r2SCAN meta-GGA predicts that Ca2P2Se6 (P2_1/c) has a mean on site force constant (Ca) of 49 N/m, a mean on site force constant (P) of 308 N/m and a mean on site force constant (Se) of 117 N/m. DFT (PBEsol) gives Zn13Au3 (Amm2) (remark: doubtful) a density of states within about 0.4 eV of the Fermi level of 0.271 states/eV per atom. HSE06 hybrid DFT gives Mo2VKO8 (C2/c) a sizes of the largest moments within atomic spheres (V) of 1.50 μB. MACE-MPA-0 (machine-learned potential) gives CdSnO3 (Pnma) a volume of 12.5 Å³ per atom. r2SCAN+SOC gives negative charge carriers (e⁻) in VBaN2 (Cmce) (remark: The undoped crystal's own electrons and holes change the coefficient by 10 μV/K or more up to 10¹⁸ per cm³ at 300 K, up to 10²⁰ at 600 K and up to 10²¹ at 900 K, and the second set's often at heavier doping and lower temperature too. Those values hang on the gap, and on giving electrons and holes the same relaxation time. r2SCAN usually makes a gap too narrow) a highest power factor over relaxation time (300 K) of 23 ×10¹⁰ W/(m K² s), a highest power factor over relaxation time (600 K) of 35 ×10¹⁰ W/(m K² s) and a highest power factor over relaxation time (900 K) of 35 ×10¹⁰ W/(m K² s). r2SCAN meta-GGA gives a film, in (10-10) orientation, of Mn3Zr3Ge2Si (~11 Å thick, indexed on the ordered crystal's axes, outermost Ge replaced by Sn) a computed band gap of 0.00 eV. r2SCAN meta-GGA predicts that BeFeSi (Fdd2) has a formation energy of -0.27 eV per atom. r2SCAN meta-GGA gives Pd5La2Sb3 (Cmc2_1) a resistivity times mean free path along worst axis of 78.2 ×10⁻¹⁶ Ω m². HISS+SOC predicts that ScLuLa6O2 (Fm-3m) has a computed band gap of 0.00 eV. DFT (PBEsol) predicts that HfSiO4 (I41/amd) (+1.5% biaxial strain in the (001) plane) (remark: without LO-TO splitting) has a highest zone-center phonon frequency of 987 cm⁻¹. In experiments on unstrained HfSiO4 (I41/amd), the highest zone-centre phonon is 1022 cm⁻¹ (powder, Raman spectroscopy). DFT (PBEsol) gives KSrBi (P4/nmm) a volume of 44.6 Å³ per atom. r2SCAN meta-GGA gives hexagonal La2O2S (P-3m1) (at 300 K) a lattice thermal conductivity (a) of 12 W/(m K), a lattice thermal conductivity (b) of 12 W/(m K) and a lattice thermal conductivity (c) of 8.6 W/(m K). When La2O2S (P-3m1) is measured, the thermal conductivity is 0.05 W/(cm K) (hexagonal, single crystal). r2SCAN meta-GGA gives a nanosheet of SnZrS2Se2 (biaxially strained in plane by +0.5%) (remark: doubtful) an ionization potential of 6.47 eV. r2SCAN+SOC gives hole transport in ordered Hg0.5Cd0.5Te (R3m) (remark: The undoped crystal's own electrons and holes change the coefficient by 10 μV/K or more up to 10¹⁹ per cm³ at 300 K, up to 10¹⁹ at 600 K and up to 10²⁰ at 900 K, and the second set's often at heavier doping and lower temperature too. Those values, of which some even have their sign reversed, hang on the gap, and on giving electrons and holes the same relaxation time. r2SCAN can close a real gap. HSE06 gives these bands a gap of 0.32 eV) a Seebeck coefficient at 300 K (doping 1e+18 per cm³) of -8 μV/K, a Seebeck coefficient at 300 K (doping 1e+19 per cm³) of 204 μV/K, a Seebeck coefficient at 300 K (doping 1e+20 per cm³) of 95 μV/K and a Seebeck coefficient at 300 K (doping 1e+21 per cm³) of 27 μV/K. r2SCAN+DMFT at 600 K with a fixed double counting gives IrFe3Sc2 (R-3m) a magnetic ions' share of the states at the poorer edge of the gap by DMFT, taken as 0 if there is no gap or a wide band sets it of 0.00 %. Boltzmann equation in r2SCAN gives NbAl3Ca3Si2O14 (P321) a share of the lattice thermal conductivity that is tunnelling between modes at 300 K by the Boltzmann equation in r2SCAN of 44.00 %, a ratio of the best direction's lattice thermal conductivity to the worst's at 300 K by the Boltzmann equation in r2SCAN of 1.24, a lattice thermal conductivity in its worst direction at 300 K by the Boltzmann equation in r2SCAN of 1.69 W/(m K), a mean width of the phonons, as a share of their frequency, in r2SCAN at 300 K of 3.9 % and a mean lattice thermal conductivity at 300 K by the Boltzmann equation in r2SCAN of 1.83 W/(m K).